IGZO glass (Ga:In:Zn = 36:32:32) | r2SCAN+rVV10 (remark: a learned potential made the glass) | volumetric mass density 5.81 g/cm^3
Hf2O in Pnnm | r²SCAN | calculated band gap with SOC 0.00 eV
C$_{24}$H$_{26}$N$_4$ in No. 2 | r2SCAN+rVV10 shifted to the HSE06 gap | static refractive index n(0) 1.82 | ε$_∞$ 3.29 | 589 nm refractive index 1.88 | optical anisotropy Δn in the long-wavelength limit 0.503 | birefringence at 589 nm 0.601 | Abbe number 15
C$_{22}$H$_{18}$CoN$_2$O$_{10}$ in No. 2 | r2SCAN+rVV10 shifted to the HSE06 gap | static refractive index n(0) 1.83 | ε$_∞$ 3.36 | 589 nm refractive index 1.90 | optical anisotropy Δn in the long-wavelength limit 0.471 | birefringence at 589 nm 0.580 | Abbe number 13
hexagonal Sr (0001)/monoclinic HfSe$_3$ (001) stack | r2SCAN+rVV10 with HSE06 band edges (remark: this method failed a lab check: a barrier's change between two metals on one substrate) | Schottky barrier Φ$_n$ 0.10 eV | Schottky barrier Φ$_p$ 0.72 eV
Na3HoCl6 in P2_1/c, no. 14 | r2SCAN+rVV10 | cell volume per atom 24.1 Å^3/atom; vs measured: volume 25.39 Å³/atom (293 K, diffraction)
L12 TiPt3 in Pm-3m, Ir substituting for Ti, 1 in 8 | r2SCAN+SOC (remark: doubtful) | density of states N(E) averaged over approximately E$_F$ ± 0.4 eV 0.620 states/eV per atom
NdP in No. 225 | r²SCAN | lightness in the CIE L*a*b* color space 64 | CIELAB a* 2 | CIELAB b* -1 | C* 2
SnSe2 on Mo0.75W0.25Se2 | HSE06 with r2SCAN's spin-orbit shift | calculated energy gap of Mo$_{0.75}$W$_{0.25}$Se$_2$ 1.78 eV | calculated energy gap of SnSe$_2$ 1.45 eV
Ca$_8$Mn$_5$Ti$_3$O$_{23}$ in No. 25 | HSE06 | calculated band gap in one spin channel 3.37 eV
CdZn$_2$Te$_3$ in No. 9, -0.75% isotropic strain within the (001) plane | bond-order (force field) | cell volume per atom 29.2 Å^3/atom
Sr$_2$PtGa$_3$ in No. 187 | r²SCAN | average Sr Bader charge 1.40 e | average Pt Bader charge -1.54 e | average Ga Bader charge -0.42 e
Na$_2$CaHf$_3$O$_8$ in No. 160 | r²SCAN | effective mass of holes in the a–b plane 5.1 m_e
Pd2ZrIn in P63/mmc | r²SCAN | cell volume per atom 18.6 Å^3/atom
C in P6/mmm | r2SCAN+rVV10 | absorptive part ε$_2$ of the interband dielectric function averaged from 800 to 2500 nm 6.7
Ag25Bi3O18 in P-3, Ag vacancy, site 1a at 0 0 0, in equilibrium with the phases into which the crystal would decompose | r2SCAN with HSE06 band edges (remark: further charges may be stable) | midgap formation energy 0.69 eV
In$_x$Ga$_{1-x}$P (x = 0.3125)–Zn$_x$Mg$_{1-x}$Se (x = 0.875) heterointerface grown on In$_{0.3125}$Ga$_{0.6875}$P(110) | HSE06 + SOC (remark: this method failed a lab check: barrier for electrons) | barrier height for electrons going from In$_{0.3125}$Ga$_{0.6875}$P to Zn$_{0.875}$Mg$_{0.125}$Se -0.206 eV
K$_2$TeSOF$_4$ in No. 8, lattice fixed to that of Rb$_2$TeSOF$_4$ | r²SCAN | lowest Γ-point phonon frequency excluding acoustic modes (imaginary reported as negative) 13.95 cm-1 | mean clamped-ion dielectric constant 2.381 | zero-frequency electronic refractive index (directional average) 1.543
ZnSb$_2$O$_6$ in No. 136, antisite Sb on the Zn sublattice (SbZn), growth conditions most conducive to defect formation | r2SCAN with HSE06 band edges (remark: further charges may be stable) | midgap formation energy -2.14 eV
triclinic HfZrO$_4$ (001) [baddeleyite (001)]/tetragonal WO$_3$ (001) stack | r2SCAN+rVV10 | work of interfacial separation 1.52 J/m^2 | shortest nearest-neighbor distance across the interface 1.88 Å
Mg(NH3)2Cl2 in C2/m | r2SCAN+rVV10 | distance to the convex hull 0.0 meV atom⁻¹ | atomisation energy per atom 3.52 eV per atom | crystal density 1.78 g/cm^3
NiRhSn$_2$ in No. 26 | r²SCAN | DOS(E$_F$) (with SOC) 0.37 per eV per atom
WMoSe$_2$S$_2$ in No. 187 | r2SCAN+rVV10 shifted to the HSE06 gap | real part of the refractive index at 589 nm with the electric field perpendicular to c 4.83 | refractive index n$_c$ at 589 nm 3.34
Y$_3$Pd$_5$Ag in No. 193 | r²SCAN | average Y Bader charge 1.75 e | average Pd Bader charge -0.99 e | average Ag Bader charge -0.30 e